{"formula": "Ba2VH6", "sg": "Fm-3m", "xc": "r²SCAN", "calculated Eg [eV]": 1.85}
{"formula": "BaSc2Se4", "sg": "Pnma", "xc": "HSEsol", "calculated Eg [eV]": 1.62}
{"formula": "zinc-blende SiGe", "sg": "F-43m", "case": "+3.6% uniaxial strain along [001], other dimensions held", "measured": "Si0.5Ge0.5 (alloy, amorphous): optical gap = 1.43 eV (film, hydrogenated a-Si,Ge:H, about 50 at.% Ge, magnetron sputtered, Tauc plot)", "xc": "WC", "calculated Eg [eV]": 0.34}
{"formula": "Na2CoS2", "sg": "Ibam", "xc": "HSE", "calculated Eg [eV]": 3.20}
{"formula": "Hf3ZrS8", "sg": "R-3m", "xc": "HSE", "calculated Eg [eV]": 1.70}
{"formula": "LuVO4", "sg": "P2/c", "measured": "LuVO4 (I41/amd): band gap = 3.8 eV (single crystal)", "xc": "RS-DDH", "calculated Eg [eV]": 3.51}
{"formula": "Y2NiCoO6", "sg": "P21/c", "xc": "r2SCAN+U", "calculated Eg [eV]": 0.94}
{"formula": "NbCoP2", "sg": "Pnma", "xc": "r²SCAN", "calculated Eg [eV]": 0.00}
{"formula": "In2Al5As4Sb3", "sg": "R3m", "case": "lattice fixed to that of Ga2Al5As4Sb3", "xc": "HSE", "calculated Eg [eV]": 0.55}
{"formula": "barium metastannate (BaSnO3)", "sg": "R-3", "measured": "BaSnO3 (cubic perovskite, Pm-3m): band gap = 2.99 eV (single crystal, 300 K, optical absorption)", "xc": "DD-r2SCANH", "calculated Eg [eV]": 5.65}
{"formula": "Ta4NbSn", "sg": "C2/m", "xc": "r²SCAN", "calculated Eg [eV]": 0.00}
{"formula": "C11H15NO7S2V", "sg": "P-1", "xc": "HSE", "calculated Eg [eV]": 3.59}